orthorhombic Rh5V (#65) was studied in r2SCAN, where its mean Bader charge (V) equals 1.31 e and its mean Bader charge (Rh) equals -0.26 e. Zr_Y in monoclinic Al2O9Y4 (4e position (0.28, 0.09, 0.81), grown under conditions most conducive to this defect) was studied in r²SCAN with HSE06 band edges, where its formation energy with Fermi level at valence band top (charge +1) equals -4.03 eV and its formation energy with Fermi level at valence band top (charge -1) equals 6.77 eV. Mg_Sb in monoclinic AuO3Sb (#12) was studied in r²SCAN with HSE06 band edges (remark: further charges may be stable; The perfect crystal gains by a distortion that a defect or a carrier set off in another calculation, so it is probably unstable at 0 K, and these numbers are for the undistorted form), where its unpaired electrons (charge 0) equals 1. K2TiTeO6 (R3) was studied in r²SCAN shifted to the HSE06 gap, where its refractive index at 589 nm (across c) equals 1.91 and its refractive index at 589 nm (along c) equals 1.81. orthorhombic Lu3Te4 (#65) was studied in r2SCAN, where its bulk modulus equals 49 GPa. Within r2SCAN, the Ca_Al–S_N center in AlN (remark: at or just beyond a band edge in HSE06) is found to have a transition level above valence band (0/-1) of 4.98 eV. Within r²SCAN + SOC, triclinic C9H12BrN3O4S (#2) is found to have a valence spin splitting of 0.00 meV, a valence spin splitting coefficient α of 0.00 eV Å, a conduction spin splitting of 0.00 meV and a conduction spin splitting coefficient α of 0.00 eV Å. Within r²SCAN+rVV10, monoclinic SbSe3Sn (#11) is found to have a mean Bader charge (Sn) of 1.07 e, a mean Bader charge (Sb) of 0.97 e and a mean Bader charge (Se) of -0.68 e. Within r²SCAN and HSE06, monoclinic Ba2Gd2O13Si4 (#15) is found to have a strongest infrared line of 995 cm-1, a strongest infrared line's intensity of 1929 km/mol, a total infrared intensity of 15320 km/mol and a highest polar longitudinal frequency of 1093 cm-1. monoclinic B2O4Zn (#15) was studied in r2SCAN, where its elastic constant (C11) equals 328 GPa, its elastic constant (C12) equals 104 GPa, its elastic constant (C13) equals 98.6 GPa, its elastic constant (C22) equals 171 GPa, its elastic constant (C23) equals 110 GPa and its elastic constant (C33) equals 408 GPa. Within r²SCAN+rVV10, Cu2ZnSnSe4(100) [I-4] covered by Al(100) [Fm-3m] (remark: this method failed a lab check: work of separation) is found to have a work of separation of 1.26 J/m². Within HSE06, rhombohedral Nb3O6Zr (#148) is found to have an electronic permittivity of 5.82, a refractive index of 2.41, a birefringence of 0.030, a reflectance below the gap of 0.171 and an electronic polarisability of 20.7 Å³ per formula unit. Within HSE06@PBE, a sheet of Ag2BrI (two layers, turned 180°, I over Br) (remark: doubtful) is found to have an ionization potential of 6.76 eV. Within r2SCAN, BaTm2ZnO5 (Pnma) is found to have an electrons per atom (filled shells, Ba 5p) of 5.9, a band centre from the valence band top (filled shells, Ba 5p) of -11.33 eV, an electrons per atom (filled shells, Tm 5d) of 1.3, a band centre from the valence band top (filled shells, Tm 5d) of -3.01 eV, an electrons per atom (filled shells, Zn 3d) of 9.9 and a band centre from the valence band top (filled shells, Zn 3d) of -5.16 eV. Within r2SCAN, tetragonal Cu2GeMnS4 (#121) is found to have an energy above hull of 0.0 meV/atom, a cohesive energy of 3.94 eV/atom and a density of 4.19 g/cm³. Measurements on Cu2GeMnS4 (orthorhombic, Pmn21) find a density of 4.087 g/cm³ (X-ray density). orthorhombic Ga2MgPtSr (#44) was studied in r2SCAN, where its permittivity at 633 nm (ε1) equals -7.6 and its permittivity at 633 nm (ε2) equals 20. Rh4CuAl3 (R-3m) was studied in r2SCAN, where its plasma frequency equals 5.02 eV, its rms Fermi velocity equals 6.15 ×10⁵ m/s, its resistivity times mean free path equals 12.5 ×10⁻¹⁶ Ω m², its lowest plasma frequency equals 4.53 eV, its highest plasma frequency equals 5.25 eV and its resistivity times mean free path along best axis equals 11.7 ×10⁻¹⁶ Ω m². Rb2GaAlS4 (Fddd) was studied in HSE06, where its theoretical least direct gap equals 4.14 eV and its theoretical band gap with spin-orbit coupling equals 4.14 eV. Y3GaO6 (Cmc21) (+1.6% uniaxial strain along [100]) was studied in PBEsol, where its theoretical smallest direct gap equals 3.741 eV. Measurements on unstrained Y3GaO6 (Cmc21) find a band gap of 5.49 eV (powder, UV-visible absorption). Within HSE06, trigonal MgO9Sr3Ta2 (#164) is found to have a theoretical band gap of 4.87 eV. Within LDA, Cu3AsSe2S2 (Cmm2) is found to have a density of states within about 0.4 eV of the Fermi level of 0.430 states/eV per atom and an energy of mixing from Cu3AsS4 and Cu3AsSe4 in the P-43m structure of 5.901 meV/atom. B19 AuTi martensite (for T = 300 K) was studied in r2SCAN, where its cubic forces at classical thermal displacements percent of harmonic equals 19, its four phonon percent of heat carrying phonons scattering equals 12 and its tunnelling percent of conductivity equals 1. Electrons in La2PdS3 (C2/c) was studied in r²SCAN + SOC, where its Seebeck coefficient at 600 K (doping 1e+18 per cm³) equals -463 μV/K, its Seebeck coefficient at 600 K (doping 1e+19 per cm³) equals -269 μV/K, its Seebeck coefficient at 600 K (doping 1e+20 per cm³) equals -107 μV/K and its Seebeck coefficient at 600 K (doping 1e+21 per cm³) equals -55 μV/K. HfPdCu2 (Pmmn) was studied in r2SCAN, where its bulk modulus equals 162 GPa.